Simulation summary

We ran r2SCAN shifted to the HSE06 gap on monoclinic RbPO₃ (space group P2₁/c) and found that its RI at 589 nm (along b) is 1.54, its real part of the refractive index at 589 nm with the electric field 54° off the a axis is 1.54 and its RI at 589 nm (31° from the c axis) is 1.56.

We ran r2SCAN on cubic Li₆ZnF₈ (space group Fm3̄m) and found that its energy above the convex hull is 40 meV/atom, its cohesive energy is 4.21 eV per atom and its ρ is 3.17 g cm⁻³.

We ran an estimate of Ce³⁺'s light (r2SCAN+U ΔSCF and a learned potential's force constants) on δ′-SrSiO3 (space group P21/c) and found that its estimated Ce³⁺ Stokes shift is 0.24 eV and its estimated PL linewidth of each Ce(III) doublet component at room temperature is 195 meV.

When cubic ZrZn (space group Pm3̄m) is calculated with r2SCAN, the calculated band-gap energy is 0.0 eV.

We ran strained cells' levels (r2SCAN, without spin-orbit coupling) on triclinic CuTeCl₅ (space group P1̄) and found that its deformation potential Ξ of the conduction band is 2.2 eV.

When interstitial O in BiSbTe3 (space group R3m) is calculated with r2SCAN+rVV10, against HSE06's band edges, the acceptor energy level EA measured from the top of the valence band is 0.14 eV and the min(ET − EV, EC − ET) for the deepest defect level is 0.14 eV.

We ran r2SCAN on cubic Ga₃Ge (space group Fm3̄m) and found that its ρ is 6.38 g cm⁻³, its E_hull (compound itself excluded from the hull) is 270 meV/atom, its cohesive energy is 2.83 eV per atom and its DOS(EF) is 0.43 per eV per atom.

When trigonal Rh₂In₃ (space group P3̄m1) is calculated with r2SCAN, the intensity reflection coefficient at 450 nm is 39 %, the intensity reflection coefficient at 550 nm is 49 %, the intensity reflection coefficient at 633 nm is 58 % and the intensity reflection coefficient at 650 nm is 59 %.

We ran r2SCAN on FeCu2Al3 (space group P4/mmm) and found that its Fermi-level density of states is 0.17 per eV per atom.

When GaTeS (space group P21/c) is calculated with PET-OMAD-S (machine-learned potential), the incompressibility is 42 GPa.

When CsNbS4 (space group C2/c) is calculated with r2SCAN+rVV10, the magnitude of the Nb quadrupole coupling constant is 29.3 MHz and the maximum niobium nuclear quadrupole resonance (NQR) frequency is 4.60 MHz.

When the (010) face of monoclinic Ga₂Ge₂O₇ (space group P2₁/c) (slab thickness = 4.9 Å) is calculated with MACE-MPA-0 (machine-learned potential), the E_surf is 0.6 J/m².

We ran r2SCAN+rVV10 on triclinic C₁₄H₉LaN₂O₁₀ (space group P1̄) and found that its effective mass of holes in a direction inclined at 18° to [101] is 5.5 m_0 and its effective mass of holes in a direction inclined at 7° to [101̄] is 7.2 m_0.

When Sr2Np2O7 (space group P21/m) is calculated with r2SCAN shifted to the HSE06 gap, the RI at 589 nm (along b) is 2.01, the RI at 589 nm (7° from the c axis) is 2.07 and the n(589 nm) nearly ⊥ bc is 2.11.

When C4H12P10S8 (space group P-1) (at 2 GPa) is calculated with rVV10, the volume is 15 Å3/atom.

When tetragonal UOTe (space group P4/nmm) is calculated with r2SCAN, the volume is 21 Å3/atom. Experimentally, it has a volume of 20.12 Å³/atom (diffraction).

We ran r2SCAN on tetragonal La₂NiAl₇ (space group I4₁md) and found that its optical dielectric constant (real part, 633 nm) is -2.7 and its imaginary permittivity ε″ at 633 nm is 25.

We ran HSE06 on Pt on Si's site next to interstitial H in diamond cubic Si (space group Fd-3m) and found that its (+1/0) thermodynamic transition level above the valence band edge is 0.33 eV, its (+1/0) thermodynamic transition level below the conduction band edge is 0.82 eV, its (0/−1) thermodynamic transition level above the valence band edge is 0.68 eV and its (0/−1) thermodynamic transition level below the conduction band edge is 0.47 eV.

When the (101) face of B19 Mg₀.₅Cd₀.₅ (Cd-terminated, with Mg beneath) is calculated with r2SCAN, the perpendicular relaxation of the outermost cadmium atoms away from the slab's central plane is 0.00 Å.

We ran r2SCAN on a neutral yttrium-site vacancy in tetragonal YRu₂Si₂ (space group I4/mmm) (in the yttrium-rich limit) and found that its defect formation energy (no ionic relaxation) is 5.13 eV and its total magnetic moment change ΔM is 0.0 μ_B.

We ran TM on rhombohedral Zr₂InC (space group R3̄m) and found that its formation energy per atom is -0.8 eV per atom.

We ran r2SCAN on LiNbO2 (space group R3m) (at 300 K) and found that its lattice component of thermal conductivity (κl) is 21 W/m·K, its lattice contribution to thermal conductivity in the isotopically pure limit is 21 W/m·K, its lattice contribution to the thermal conductivity with 100 nm grains is 15 W/m·K, its lattice contribution to the thermal diffusivity is 6.5 mm²/s, its heat capacity at constant volume (Cv) is 3.21 MJ/(m³ K) and its heat-capacity-weighted anharmonic phonon linewidth as a percentage of frequency is 2.1.

When Cs8Au3Br4 (space group C2/m) is calculated with r2SCAN+rVV10, the elastic constant C44 is 1.9 GPa, the elastic constant C55 is 2.1 GPa, the elastic constant C66 is 2.0 GPa, the elastic constant C15 is 0.1 GPa, the elastic constant C25 is 0.2 GPa and the elastic constant C35 is 0.3 GPa.

We ran r2SCAN on tetragonal MgZrTi₂C (space group P4/mmm) and found that its principal component of the electric field gradient at the magnesium site is 0.22 ×10²¹ V/m², its ηQ(Mg) is 0.07, its magnitude of the Mg quadrupole coupling constant is 1.04 MHz, its maximum magnesium nuclear quadrupole resonance (NQR) frequency is 0.312 MHz, its principal component of the electric field gradient at the zirconium site is -20.0 ×10²¹ V/m² and its ηQ(Zr) is 0.01.